HSE06 gives a random solid solution of Zn₀.₇₅Mg₀.₂₅WO₄ (space group P2/c) a calculated band gap Eg of 4.52 eV.
r²SCAN gives Ca₃AuZn₈ (space group R3m) a calculated band gap Eg of 0.00 eV.
HSE06 gives VPd₃ (space group Pm3̄m) (+0.75% uniaxial strain along [111]) (remark: not the ground state) a calculated band gap Eg of 0.00 eV.
r²SCAN with its own U and V predicts that tetragonal PbTiO₃ (space group P4mm) (on the r2SCAN structure) has a calculated band gap Eg of 3.13 eV.
HSE06 predicts that PrBi (space group P4/mmm) (remark: 4f levels left out) has a calculated band gap Eg of 0.00 eV.
HSE06 predicts that Na₆PdP₂ (space group R3̄m) has a calculated band gap Eg of 0.84 eV.
HSE06 predicts that SrNiTeO6 (space group P312) has a calculated band gap Eg of 3.21 eV.
evGW0@r²SCAN gives C2Cl4S2 (space group P21/c) a calculated band gap Eg of 5.64 eV.
HSE06 gives Na2EuGe6O14 (space group C2) a calculated band gap Eg of 0.56 eV.
PBEsol gives the (11-20) surface of CsIBr2 (space group R-3m) (12.8 Å film) a calculated band gap Eg of 1.83 eV.
r²SCAN+rVV10 predicts that CrSAt (space group Pmmn) has a calculated band gap Eg of 0.51 eV.
r²SCAN gives Rb₃Ac₂AuS₄ (space group P2/m) a calculated band gap Eg of 0.63 eV.
HSE06 gives K₄NaPa₃S₈ (space group R3̄m) a calculated band gap Eg of 0.00 eV.
r²SCAN gives Li₄Ag₄Au (space group I4/mmm) a calculated band gap Eg of 0.00 eV.
r²SCAN predicts that Ba3InRu2O9 (space group P63/mmc) has a calculated band gap Eg of 0.64 eV.
HSE06 gives K₂Tl₂Te₂Se (space group C2/m) a calculated band gap Eg of 0.00 eV.
HSE06 predicts that SrCdS₂O₈ (space group P3̄m1) has a calculated band gap Eg of 6.08 eV.
HSE06 gives C12H44Cl6N6O4 (space group P-1) a calculated band gap Eg of 6.73 eV.
HSE06 predicts that rock-salt LaP (on the r2SCAN+rVV10 structure) has a calculated band gap Eg of 0.14 eV.
LDA predicts that HfIr2Zn (space group P4/mmm) has a calculated band gap Eg of 0.00 eV.
PBEsol predicts that CaWMnP2 (space group I-4m2) (-2% uniaxial strain along [100]) has a calculated band gap Eg of 0.00 eV.
GW (G0W0 from HSE06) gives calcite (CaCO₃) (+0.75% biaxial strain in the (10-10) plane) a calculated band gap Eg of 8.64 eV.
r²SCAN+U gives K₂NiRh₂O₆ (space group C2/m) a calculated band gap Eg of 0.16 eV.
HSE06 gives SrLa₅Ga₅SiO₁₈ (space group P3) a calculated band gap Eg of 5.34 eV.
HSE06 predicts that In5GaAs2Sb4 (space group Cm) (+0.5% biaxial strain in the (010) plane) has a calculated band gap Eg of 0.00 eV.
PBEsol predicts that Ce2O2Se (space group P-3m1) has a calculated band gap Eg of 0.00 eV.
Measurements on ZnGa2Se4 (I-42m) find a band gap of 2.44 eV (defective stannite, single crystal, 0 K, temperature-dependent optical absorption). DD-RSH-CAM with spin-orbit coupling gives defect stannite ZnGa₂Se₄ a calculated band gap Eg of 2.37 eV.
r²SCAN+rVV10 predicts that Sn₂Se₃S (space group P1̄) has a calculated band gap Eg of 0.71 eV.
r²SCAN+rVV10 predicts that Ba₄PdAs (space group P2/m) has a calculated band gap Eg of 0.00 eV.
HSE06 gives C₁₆H₁₆ClMnN₂O₃ (space group P2₁) a calculated band gap Eg of 3.04 eV.
MS2 gives Sr2Sn (space group Pnma) a calculated band gap Eg of 0.36 eV.
HSE06 gives KAgSeF₆ (space group P312) a calculated band gap Eg of 5.41 eV.